YSc<sub>4</sub>AlN<sub>6</sub> (P-3m1, trigonal) by DFT-r2SCAN -> lowest q = 0 optical phonon frequency ν<sub>opt</sub> (minus sign if imaginary) 106.9 cm-1, isotropically averaged linear thermal expansion coefficient (TEC) at 300 K 8.536 ×10⁻⁶ K⁻¹, Grüneisen constant γ at 300 K 1.930, constant-pressure heat capacity (Cp) at 300 K 232.0 J/(mol K), S_298.15 201.8 J/(mol K)
MgPt<sub>3</sub>O<sub>6</sub> (Cmmm, orthorhombic) by PET-OMAD-S (machine-learned potential) -> lowest q = 0 optical phonon frequency ν<sub>opt</sub> (minus sign if imaginary) 130.4 cm-1, isotropically averaged linear thermal expansion coefficient (TEC) at 300 K 5.561 ×10⁻⁶ K⁻¹, Grüneisen constant γ at 300 K 1.269, constant-pressure heat capacity (Cp) at 300 K 182.3 J/(mol K), S_298.15 172.9 J/(mol K)
Al<sub>2</sub>BP<sub>3</sub> (I-4m2, tetragonal) by PET-OMAD-S (machine-learned potential) -> lowest q = 0 optical phonon frequency ν<sub>opt</sub> (minus sign if imaginary) 119.8 cm-1, isotropically averaged linear thermal expansion coefficient (TEC) at 300 K 3.582 ×10⁻⁶ K⁻¹, Grüneisen constant γ at 300 K 0.576, constant-pressure heat capacity (Cp) at 300 K 116.88 J/(mol K), S_298.15 109.98 J/(mol K)
Mg<sub>3</sub>InN (Pm-3m, cubic) by DFT-r2SCAN -> lowest q = 0 optical phonon frequency ν<sub>opt</sub> (minus sign if imaginary) 154.4 cm-1, isotropically averaged linear thermal expansion coefficient (TEC) at 300 K 14.29 ×10⁻⁶ K⁻¹, Grüneisen constant γ at 300 K 1.501, constant-pressure heat capacity (Cp) at 300 K 112.90 J/(mol K), S_298.15 130.95 J/(mol K)
CaPdO<sub>3</sub> (Cmcm, orthorhombic) by DFT-PBEsol -> lowest q = 0 optical phonon frequency ν<sub>opt</sub> (minus sign if imaginary) 132.5 cm-1, isotropically averaged linear thermal expansion coefficient (TEC) at 300 K 8.254 ×10⁻⁶ K⁻¹, Grüneisen constant γ at 300 K 1.357, constant-pressure heat capacity (Cp) at 300 K 96.35 J/(mol K), S_298.15 86.60 J/(mol K)
CuGaSTe (I2<sub>1</sub>2<sub>1</sub>2<sub>1</sub>, orthorhombic) by DFT-PBEsol -> lowest q = 0 optical phonon frequency ν<sub>opt</sub> (minus sign if imaginary) 55.39 cm-1, isotropically averaged linear thermal expansion coefficient (TEC) at 300 K 7.830 ×10⁻⁶ K⁻¹, Grüneisen constant γ at 300 K 0.921, constant-pressure heat capacity (Cp) at 300 K 94.04 J/(mol K), S_298.15 142.48 J/(mol K)
K<sub>3</sub>P (P6<sub>3</sub>/mmc, hexagonal) by DFT-PBEsol -> lowest q = 0 optical phonon frequency ν<sub>opt</sub> (minus sign if imaginary) 60.04 cm-1, isotropically averaged linear thermal expansion coefficient (TEC) at 300 K 35.57 ×10⁻⁶ K⁻¹, α<sub>c</sub> at 300 K 32.92 ×10⁻⁶ K⁻¹, Grüneisen constant γ at 300 K 1.397, constant-pressure heat capacity (Cp) at 300 K 101.64 J/(mol K), S_298.15 182.52 J/(mol K)
wurtzite GaP by DFT-PBEsol -> lowest q = 0 optical phonon frequency ν<sub>opt</sub> (minus sign if imaginary) 73.48 cm-1, isotropically averaged linear thermal expansion coefficient (TEC) at 300 K 4.754 ×10⁻⁶ K⁻¹, linear thermal expansivity normal to the c-axis at 300 K 4.705 ×10⁻⁶ K⁻¹, α<sub>c</sub> at 300 K 4.854 ×10⁻⁶ K⁻¹, Grüneisen constant γ at 300 K 0.670, constant-pressure heat capacity (Cp) at 300 K 43.78 J/(mol K); vs measured: GaP (F-43m): Grüneisen parameter = 0.76 (high-temperature value, thermal expansion); GaP (cubic, F-43m): linear thermal expansion coefficient = 5.3 10⁻⁶/K, heat capacity = 43.8 J/(mol K); GaP (zincblende, F-43m): linear thermal expansion coefficient = 5.3 10⁻⁶/K (single crystal, 300 K, n-type, 1-8e16 cm-3), linear thermal expansion coefficient = 5.3 10⁻⁶/K (300 K)
Sr<sub>3</sub>SnSe<sub>4</sub> (Cmmm, orthorhombic) by DFT-PBEsol -> lowest q = 0 optical phonon frequency ν<sub>opt</sub> (minus sign if imaginary) 49.74 cm-1, average electronic part of the relative permittivity 7.170, isotropically averaged linear thermal expansion coefficient (TEC) at 300 K 16.47 ×10⁻⁶ K⁻¹, Grüneisen constant γ at 300 K 1.704, constant-pressure heat capacity (Cp) at 300 K 199.52 J/(mol K), S_298.15 340.48 J/(mol K)
elpasolite Cs2KAlF6 (Fm-3m) by DFT-PBEsol -> lowest q = 0 optical phonon frequency ν<sub>opt</sub> (minus sign if imaginary) 68.36 cm-1, isotropically averaged linear thermal expansion coefficient (TEC) at 300 K 27.13 ×10⁻⁶ K⁻¹, Grüneisen constant γ at 300 K 1.591, constant-pressure heat capacity (Cp) at 300 K 226.3 J/(mol K), S_298.15 308.7 J/(mol K)
CaZrO<sub>3</sub> (R3c, rhombohedral) by DFT-PBEsol -> lowest q = 0 optical phonon frequency ν<sub>opt</sub> (minus sign if imaginary) 176.4 cm-1, average electronic part of the relative permittivity 4.529, isotropically averaged linear thermal expansion coefficient (TEC) at 300 K 5.473 ×10⁻⁶ K⁻¹, Grüneisen constant γ at 300 K 0.973, constant-pressure heat capacity (Cp) at 300 K 100.55 J/(mol K), S_298.15 98.55 J/(mol K); vs measured: CaZrO3 (Pnma): linear thermal expansion coefficient = 10.4 10⁻⁶/K (298 to 1675 K, high-temperature X-ray diffraction), heat capacity = 99.55 J/(mol K) (296.1 K), standard entropy = 100.08 J/(mol K) (298 K)
Ti<sub>2</sub>TaAl<sub>5</sub> (I4/mmm, tetragonal) by DFT-r2SCAN -> lowest q = 0 optical phonon frequency ν<sub>opt</sub> (minus sign if imaginary) 137.6 cm-1, isotropically averaged linear thermal expansion coefficient (TEC) at 300 K 8.963 ×10⁻⁶ K⁻¹, Grüneisen constant γ at 300 K 1.498, constant-pressure heat capacity (Cp) at 300 K 181.12 J/(mol K), S_298.15 192.56 J/(mol K)
BaGaBi (P3m1) by PET-OMAD-S (machine-learned potential) -> lowest q = 0 optical phonon frequency ν<sub>opt</sub> (minus sign if imaginary) 84.09 cm-1, isotropically averaged linear thermal expansion coefficient (TEC) at 300 K 17.40 ×10⁻⁶ K⁻¹, Grüneisen constant γ at 300 K 1.264, constant-pressure heat capacity (Cp) at 300 K 75.06 J/(mol K), S_298.15 152.76 J/(mol K)
Ti<sub>2</sub>TaPb (P4/mmm, tetragonal) by DFT-PBEsol -> lowest q = 0 optical phonon frequency ν<sub>opt</sub> (minus sign if imaginary) 102.0 cm-1, isotropically averaged linear thermal expansion coefficient (TEC) at 300 K 9.287 ×10⁻⁶ K⁻¹, Grüneisen constant γ at 300 K 1.653, constant-pressure heat capacity (Cp) at 300 K 97.72 J/(mol K), S_298.15 139.40 J/(mol K)
chalcopyrite BeSiAs<sub>2</sub> (I-42d, tetragonal) by DFT-PBEsol -> lowest q = 0 optical phonon frequency ν<sub>opt</sub> (minus sign if imaginary) 114.9 cm-1, isotropically averaged linear thermal expansion coefficient (TEC) at 300 K 4.688 ×10⁻⁶ K⁻¹, Grüneisen constant γ at 300 K 0.641, constant-pressure heat capacity (Cp) at 300 K 81.84 J/(mol K), S_298.15 93.00 J/(mol K)
MoRh (P4/mmm, tetragonal) by PET-OMAD-S (machine-learned potential) -> lowest q = 0 optical phonon frequency ν<sub>opt</sub> (minus sign if imaginary) 156.7 cm-1, isotropically averaged linear thermal expansion coefficient (TEC) at 300 K 10.09 ×10⁻⁶ K⁻¹, linear thermal expansivity normal to the c-axis at 300 K 9.546 ×10⁻⁶ K⁻¹, α<sub>c</sub> at 300 K 11.17 ×10⁻⁶ K⁻¹, Grüneisen constant γ at 300 K 2.899, constant-pressure heat capacity (Cp) at 300 K 48.48 J/(mol K)
Nb<sub>2</sub>MoRu (P4/mmm, tetragonal) by DFT-r2SCAN -> lowest q = 0 optical phonon frequency ν<sub>opt</sub> (minus sign if imaginary) 148.8 cm-1, isotropically averaged linear thermal expansion coefficient (TEC) at 300 K 5.559 ×10⁻⁶ K⁻¹, linear thermal expansivity normal to the c-axis at 300 K 5.123 ×10⁻⁶ K⁻¹, α<sub>c</sub> at 300 K 6.430 ×10⁻⁶ K⁻¹, Grüneisen constant γ at 300 K 1.667, constant-pressure heat capacity (Cp) at 300 K 95.00 J/(mol K)
Ag<sub>4</sub>Al (Immm, orthorhombic) by DFT-r2SCAN -> lowest q = 0 optical phonon frequency ν<sub>opt</sub> (minus sign if imaginary) 57.82 cm-1, isotropically averaged linear thermal expansion coefficient (TEC) at 300 K 18.79 ×10⁻⁶ K⁻¹, Grüneisen constant γ at 300 K 2.539, constant-pressure heat capacity (Cp) at 300 K 126.55 J/(mol K), S_298.15 202.30 J/(mol K)
NbPt<sub>2</sub> (I4/mmm, tetragonal) by DFT-PBEsol -> lowest q = 0 optical phonon frequency ν<sub>opt</sub> (minus sign if imaginary) 112.1 cm-1, isotropically averaged linear thermal expansion coefficient (TEC) at 300 K 8.703 ×10⁻⁶ K⁻¹, linear thermal expansivity normal to the c-axis at 300 K 8.851 ×10⁻⁶ K⁻¹, α<sub>c</sub> at 300 K 8.406 ×10⁻⁶ K⁻¹, Grüneisen constant γ at 300 K 2.709, constant-pressure heat capacity (Cp) at 300 K 74.73 J/(mol K)
scheelite-type ScVO4 (I41/a) by DFT-r2SCAN -> lowest q = 0 optical phonon frequency ν<sub>opt</sub> (minus sign if imaginary) 180.0 cm-1, isotropically averaged linear thermal expansion coefficient (TEC) at 300 K 6.618 ×10⁻⁶ K⁻¹, Grüneisen constant γ at 300 K 1.192, constant-pressure heat capacity (Cp) at 300 K 109.50 J/(mol K), S_298.15 99.12 J/(mol K); vs measured: ScVO4 (zircon, I41/amd): linear thermal expansion coefficient = 3.9 10⁻⁶/K (along a, 293 to 1473 K, high-temperature XRD)
roquesite (CuInS<sub>2</sub>) by PET-OMAD-S (machine-learned potential) -> lowest q = 0 optical phonon frequency ν<sub>opt</sub> (minus sign if imaginary) 65.36 cm-1, isotropically averaged linear thermal expansion coefficient (TEC) at 300 K 5.316 ×10⁻⁶ K⁻¹, Grüneisen constant γ at 300 K 0.630, constant-pressure heat capacity (Cp) at 300 K 92.00 J/(mol K), S_298.15 136.56 J/(mol K)
FeAsS (P2<sub>1</sub>/c, monoclinic), pressure: 3 GPa by PET-OMAD-S (machine-learned potential) -> lowest q = 0 optical phonon frequency ν<sub>opt</sub> (minus sign if imaginary) 141.3 cm-1, isotropically averaged linear thermal expansion coefficient (TEC) at 300 K 7.393 ×10⁻⁶ K⁻¹, Grüneisen constant γ at 300 K 1.393, constant-pressure heat capacity (Cp) at 300 K 63.90 J/(mol K), S_298.15 61.56 J/(mol K); vs measured: FeAsS (P21/c) at ambient pressure: linear thermal expansion coefficient = 10.3 10⁻⁶/K (300 to 673 K, in situ synchrotron X-ray diffraction); FeAsS (arsenopyrite, P21/c) at ambient pressure: heat capacity = 68.44 J/(mol K) (298 K), standard entropy = 68.5 J/(mol K) (298 K)
AgAlSiO<sub>4</sub> (I-4, tetragonal) by DFT-PBEsol -> lowest q = 0 optical phonon frequency ν<sub>opt</sub> (minus sign if imaginary) 69.18 cm-1, average electronic part of the relative permittivity 3.138, isotropically averaged linear thermal expansion coefficient (TEC) at 300 K 6.636 ×10⁻⁶ K⁻¹, Grüneisen constant γ at 300 K 0.743, constant-pressure heat capacity (Cp) at 300 K 120.54 J/(mol K), S_298.15 138.25 J/(mol K)
α-B (R-3m), at 2.5 GPa by DFT-PBEsol -> lowest q = 0 optical phonon frequency ν<sub>opt</sub> (minus sign if imaginary) 489.0 cm-1, isotropically averaged linear thermal expansion coefficient (TEC) at 300 K 3.209 ×10⁻⁶ K⁻¹, linear thermal expansivity normal to the c-axis at 300 K 3.425 ×10⁻⁶ K⁻¹, α<sub>c</sub> at 300 K 2.777 ×10⁻⁶ K⁻¹, Grüneisen constant γ at 300 K 0.868, constant-pressure heat capacity (Cp) at 300 K 10.80 J/(mol K); vs measured: B (phase not stated) at ambient pressure: linear thermal expansion coefficient = 4.8 10⁻⁶/K (polycrystal, 298 to 573 K), linear thermal expansion coefficient = 5 10⁻⁶/K (296 K, boron fibre, density 2.4 g/cm3); B (rhombohedral, R-3m) at ambient pressure: heat capacity = 11.09 J/(mol K) (293 K); B (β, R-3m) at ambient pressure: linear thermal expansion coefficient = 5 10⁻⁶/K (273 to 373 K); B (β, rhombohedral, R-3m) at ambient pressure: Grüneisen parameter = 1 (high-temperature value, thermal expansion)
ScS (P6<sub>3</sub>/mmc, hexagonal) by DFT-PBEsol -> lowest q = 0 optical phonon frequency ν<sub>opt</sub> (minus sign if imaginary) 211.0 cm-1, isotropically averaged linear thermal expansion coefficient (TEC) at 300 K 10.31 ×10⁻⁶ K⁻¹, linear thermal expansivity normal to the c-axis at 300 K 10.57 ×10⁻⁶ K⁻¹, α<sub>c</sub> at 300 K 9.781 ×10⁻⁶ K⁻¹, Grüneisen constant γ at 300 K 1.531, constant-pressure heat capacity (Cp) at 300 K 46.02 J/(mol K)
In2AsSb (P3m1) by PET-OMAD-S (machine-learned potential) -> lowest q = 0 optical phonon frequency ν<sub>opt</sub> (minus sign if imaginary) 35.07 cm-1, isotropically averaged linear thermal expansion coefficient (TEC) at 300 K 4.331 ×10⁻⁶ K⁻¹, linear thermal expansivity normal to the c-axis at 300 K 9.588 ×10⁻⁶ K⁻¹, α<sub>c</sub> at 300 K -6.181 ×10⁻⁶ K⁻¹, Grüneisen constant γ at 300 K 0.464, constant-pressure heat capacity (Cp) at 300 K 96.32 J/(mol K)
stannite Cu2CdSiTe4 (I-42m) by PET-OMAD-S (machine-learned potential) -> lowest q = 0 optical phonon frequency ν<sub>opt</sub> (minus sign if imaginary) 40.65 cm-1, isotropically averaged linear thermal expansion coefficient (TEC) at 300 K 8.457 ×10⁻⁶ K⁻¹, Grüneisen constant γ at 300 K 0.939, constant-pressure heat capacity (Cp) at 300 K 191.36 J/(mol K), S_298.15 328.96 J/(mol K)
NbTa<sub>3</sub> (P4/mmm, tetragonal) by PET-OMAD-S (machine-learned potential) -> lowest q = 0 optical phonon frequency ν<sub>opt</sub> (minus sign if imaginary) 81.04 cm-1, isotropically averaged linear thermal expansion coefficient (TEC) at 300 K 7.993 ×10⁻⁶ K⁻¹, Grüneisen constant γ at 300 K 1.767, constant-pressure heat capacity (Cp) at 300 K 98.24 J/(mol K), S_298.15 167.60 J/(mol K)
MoAl (Fd-3m, cubic) by PET-OMAD-S (machine-learned potential) -> lowest q = 0 optical phonon frequency ν<sub>opt</sub> (minus sign if imaginary) 191.8 cm-1, isotropically averaged linear thermal expansion coefficient (TEC) at 300 K 8.166 ×10⁻⁶ K⁻¹, Grüneisen constant γ at 300 K 1.845, constant-pressure heat capacity (Cp) at 300 K 45.20 J/(mol K), S_298.15 51.94 J/(mol K)
MgCdS<sub>2</sub> (I-42d, tetragonal) by DFT-r2SCAN -> lowest q = 0 optical phonon frequency ν<sub>opt</sub> (minus sign if imaginary) 67.32 cm-1, isotropically averaged linear thermal expansion coefficient (TEC) at 300 K 4.132 ×10⁻⁶ K⁻¹, Grüneisen constant γ at 300 K 0.481, constant-pressure heat capacity (Cp) at 300 K 90.08 J/(mol K), S_298.15 122.84 J/(mol K)
CuAl<sub>2</sub>Se<sub>4</sub> (I-42m, tetragonal) by DFT-PBEsol -> lowest q = 0 optical phonon frequency ν<sub>opt</sub> (minus sign if imaginary) 78.00 cm-1, isotropically averaged linear thermal expansion coefficient (TEC) at 300 K 8.797 ×10⁻⁶ K⁻¹, Grüneisen constant γ at 300 K 0.651, constant-pressure heat capacity (Cp) at 300 K 163.87 J/(mol K), S_298.15 241.85 J/(mol K)
GaAlSb<sub>2</sub> (P2/m, monoclinic) by DFT-r2SCAN -> lowest q = 0 optical phonon frequency ν<sub>opt</sub> (minus sign if imaginary) 39.10 cm-1, isotropically averaged linear thermal expansion coefficient (TEC) at 300 K 6.104 ×10⁻⁶ K⁻¹, Grüneisen constant γ at 300 K 0.726, constant-pressure heat capacity (Cp) at 300 K 93.56 J/(mol K), S_298.15 141.96 J/(mol K)